1. SrNiZnSi (strontium nickel zinc silicide) [#63]: r2SCAN, for the best-conducting or the mean polarisation (remark: above a zero of ε1 at 4.12 eV that is too damped to count) energy of the lowest plasmon for the best-conducting or the mean polarisation 12.90 eV
2. cassiterite (SnO2), at a pressure of 8 GPa: PET-MAD-S 1.6 (machine-learned potential) mean lattice thermal conductivity at 300 K 43.25 W/(m K), lattice thermal conductivity across the c axis at 300 K 36.61 W/(m K), lattice thermal conductivity along the c axis at 300 K 56.54 W/(m K), mean lattice thermal conductivity at 300 K with a single isotope of each element 45.87 W/(m K); vs experiment: SnO2 (P42/mnm) at ambient pressure: thermal conductivity 30.3 W/(m K) (ceramic, 311 K, 98% SnO2, bulk density 6.62 g/cm3), thermal conductivity 98 W/(m K) (along c, 300 K); SnO2 (rutile, P42/mnm) at ambient pressure: thermal conductivity 55 W/(m K) (in the basal plane)
3. orthorhombic NaTaO3 [Pnma]: hybrid DFT (HSE06) calculated band gap 4.21 eV; vs experiment: band gap 4.0 eV (perovskite, approximate)
4. LiCaAlF6 (LiCAF): DFT (PBE) net moment 0.00 μB/atom
5. CsCrCl3 (cesium chromium chloride) [#15]: r2SCAN+U+rVV10 spin polarisation of a current along its best direction 0.0 %, largest altermagnetic splitting 0.00 eV, mean altermagnetic splitting 0.000 eV, lead of the best altermagnetic order over the best other -0.2 meV per magnetic atom
6. TiMoGe [P3m1]: DFT (r2SCAN) (remark: without LO-TO splitting) top optical phonon 288 cm-1
7. Al3P2Sb [I-4m2], -0.8% biaxial strain in the (001) plane: DFT (PBEsol) (remark: doubtful) hole mass (harmonic mean over directions) 0.368 m_e
8. cubic perovskite CsSrF3: GW (G₀W₀@r2SCAN) calculated band gap 10.50 eV
9. HgPt4S5 [C2/c]: r2SCAN, of the electrons alone, at long wavelengths birefringence 0.596, refractive index 3.440
10. K4BeSb2 [R-3m]: DFT (PBEsol) (remark: doubtful) mean electronic relative permittivity 4.941, mean lattice thermal conductivity at 300 K 0.895 W/(m K), lattice thermal conductivity across the c axis at 300 K 0.912 W/(m K), lattice thermal conductivity along the c axis at 300 K 0.860 W/(m K), mean lattice thermal conductivity at 300 K with a single isotope of each element 0.896 W/(m K), long-wavelength refractive index (mean over directions) 2.223
11. TiI2F2 [#139]: hybrid DFT (HSE06) calculated band gap 0.72 eV
12. KZnP (potassium zinc phosphide) [#198]: DFT (r2SCAN) net moment 0.00 μB/atom
13. CsCl-type GdAg: DFT (r2SCAN) energy of formation -0.27 eV/atom
14. InBP2 [#160]: DFT (PBE) elastic constant C33 228.3 GPa, elastic constant C44 44.45 GPa, Poisson's ratio (Hill average) 0.273, Vickers hardness (empirical estimate) 6.413 GPa, longitudinal speed of sound in a polycrystal 5.708 km/s, transverse speed of sound in a polycrystal 3.192 km/s
15. rocksalt HfN, under uniaxial strain of +3% in the [001] direction, other dimensions fixed: SevenNet-l3i5 (machine-learned potential) energy relative to the unstrained cell 14.59 meV/atom, uniaxial stress, positive in tension 12.69 GPa
16. Ca2H3Br [#164]: DFT (r2SCAN) density 3.01 g/cm³, energy above competing phases 14 meV/atom, cohesive energy 3.17 eV/atom